Simulation summary

P4/nmm SrTiN2(001) on F-43m ZnS(100) was studied in r2SCAN+rVV10 with HSE06 band edges, where its valence band offset of SrTiN2 with respect to ZnS equals 0.964 eV and its conduction band offset of SrTiN2 with respect to ZnS equals -0.523 eV.
In2AlP2As (I4/mmm, tetragonal) was studied in GGA-PBEsol (remark: without LO-TO splitting), where its maximum zone-center phonon frequency (no LO-TO splitting) equals 236 1/cm.
Within MACE-MPA-0 (machine-learned potential), Co2Cu4AgNi (Pmm2, orthorhombic) is found to have a ΔH_f of 0.2 eV/atom.
Within r2SCAN with spin–orbit coupling, MoSbOF9 (P2_1/c, monoclinic) is found to have a valence-band spin splitting Δ_v of 0.00 meV, a spin-splitting parameter α of the valence band of 0.00 eV Å, a spin-orbit-induced spin splitting in the conduction band of 0.00 meV and a spin-splitting coefficient α_CB of 0.00 eV Å.
YInS3 (Ama2, orthorhombic) was studied in r2SCAN+rVV10, where its electron effective mass m* equals 0.63 m0.
When Ga2Te5 (I4/m) is measured, the smallest direct gap is 1.36 eV (film, optical absorption corrected for scattering). Tellurium-site tantalum (3-fold site) in digallium pentatelluride (I4/m, tetragonal) (1 in 20) was studied in HSE06, where its calculated max. energy gap near E_F equals 0.492 eV, its calculated HOMO-LUMO energy gap ΔE_HL equals 0.492 eV, its M_tot per cell equals 1 Bohr magnetons and its maximum site-projected spin moment equals 0.535 Bohr magnetons.
Within r²SCAN, Pt5Ag3 (C2/m) is found to have a first-neighbor distance r(Pt–Pt) of 2.74 Å and a first-neighbor distance r(Ag–Ag) of 2.78 Å.
zircon lutetium vanadate (-1% uniaxial strain along [110]) was studied in GGA-PBEsol, where its frequency of the lowest Γ-point optical mode (negative values denote imaginary frequencies) equals 90.22 1/cm, its mean electronic dielectric constant ε_∞ equals 4.501 and its static refractive index n(0) averaged over directions equals 2.122.
TbRuGa3 (Pm-3m) was studied in r²SCAN, where its electron occupation of the 4p subshell per gallium atom equals 2.0 and its band center ε_4p − E_F of occupied Ga states equals -3.18 eV.
Within r2SCAN+D3(BJ), HfPt2Se5Te (P3m1, trigonal) is found to have a ΔH_f of -0.8 eV/atom.
In the lab, Ca2SiO4 (larnite) shows a refractive index of 1.715 (at 589 nm, single tabulated value). In the lab, Ca2SiO4 (β, P21/c) shows a size of the birefringence of 0.016. Within HSE06, calcium orthosilicate (P2_1/m, monoclinic) is found to have a high-frequency relative permittivity of 2.86, an index of refraction (n) of 1.69, a n_max − n_min of 0.028, an optical reflectivity at photon energies below E_g of 0.066 and a high-frequency polarizability α_∞ of 8.36 Å³ per formula unit.
ZrGe(110)/MgSe(100) was studied in r2SCAN+rVV10 with HSE06 band edges (remark: this method failed a lab check: a barrier's change between two metals on one substrate), where its n-type SBH equals 0.769 eV and its p-type SBH equals 1.77 eV.